DFT results

Ba3AsN (C2/m) was studied in r²SCAN+rVV10, where its mean Bader basin volume (Ba) equals 28.3 Å³, its mean Bader basin volume (As) equals 48.7 Å³ and its mean Bader basin volume (N) equals 17.0 Å³.
Sn3Y8AsTe4 (R-3m) was studied in r²SCAN+rVV10, where its formation energy equals -1.41 eV/atom.
Within GW (G0W0 from r²SCAN), CuScSe2 (P-42_1m) (in the ScCuS2 lattice) is found to have a theoretical smallest direct gap of 1.579 eV.
Al on C's site next to P on C's site in C (Fd-3m) was studied in r²SCAN, where its lowest energy found relative to the nearest pair (charge 0, 2.52 Å apart) equals -1.90 eV, its lowest energy found relative to the nearest pair (charge 0, 2.95 Å apart) equals -1.59 eV and its lowest energy found relative to the nearest pair (charge 0, 3.56 Å apart) equals -1.36 eV.
Within r²SCAN, Er3CeS6 (P2_1/m) is found to have a formation energy of -2.43 eV/atom.
Within r²SCAN, V3Ti2Si4 (P2_1/c) is found to have an electrons per atom (filled shells, Ti 3d) of 3.0, a band centre from the Fermi level (filled shells, Ti 3d) of -2.27 eV, an electrons per atom (filled shells, V 3d) of 4.1, a band centre from the Fermi level (filled shells, V 3d) of -2.24 eV, an electrons per atom (filled shells, Si 3p) of 3.0 and a band centre from the Fermi level (filled shells, Si 3p) of -3.95 eV.
BiLiF6 (R-3) was studied in HSE, where its electronic permittivity equals 2.24, its refractive index equals 1.50, its birefringence equals 0.001, its reflectance below the gap equals 0.040 and its electronic polarisability equals 7.39 Å³ per formula unit.
Within r²SCAN, Al8Rh2Ti (Immm) is found to have an absorption of a small sphere in water (400 to 700 nm) of 11 μm²/μm³ and an absorption of a small sphere in water (700 to 1350 nm) of 4.9 μm²/μm³.
Within r²SCAN, 21R-SiC is found to have an electronic permittivity of 6.60, an ionic permittivity of 3.31, a refractive index of 2.57, a birefringence of 0.033, a reflectance below the gap of 0.193 and an electronic polarisability of 3.21 Å³ per formula unit. Measurements on SiC (21-layer polytype, R3m) find a size of the birefringence of 0.0382 (doped, at 584 nm, interference fringes in a prism). Measurements on SiC (3C, F-43m) find an electronic permittivity of 6.52. Measurements on SiC (phase not stated) find a refractive index of 2.68 (average).
Within r²SCAN, Pt3Y8Se4S (R-3m) is found to have a field gradient Vzz (S) of 1.80 ×10²¹ V/m², a field gradient's asymmetry (S) of 0.00, a quadrupole coupling size (S) of 3.01 MHz and a highest NQR line (S) of 1.51 MHz.
Within r²SCAN, CrMnGaC (P-3m1) is found to have a mean Bader basin volume (Cr) of 9.7 Å³, a mean Bader basin volume (Mn) of 9.9 Å³, a mean Bader basin volume (Ga) of 16.1 Å³ and a mean Bader basin volume (C) of 9.7 Å³.
Within r²SCAN with HSE06 band edges, an YIn3 contact on Ga2AsSb(001) (remark: this method failed its lab check) is found to have an electron barrier of 0.01 eV and a hole barrier of 0.41 eV.
Within r²SCAN+rVV10, La4Te3S (Pm-3m) is found to have a magnetic moment of 0.00 μB/atom.
Within r²SCAN, Ag5CaBa12 (Immm) is found to have a formation energy of -0.13 eV/atom.
Nb3Ti2Si4 (P2_1/c) was studied in r²SCAN, where its permittivity at 633 nm (ε1) equals 1.8 and its permittivity at 633 nm (ε2) equals 20.
Within r²SCAN+rVV10, SnBa5Te6 (C2/m) is found to have a field gradient Vzz (Sn) of -0.128 ×10²¹ V/m² and a field gradient's asymmetry (Sn) of 0.25.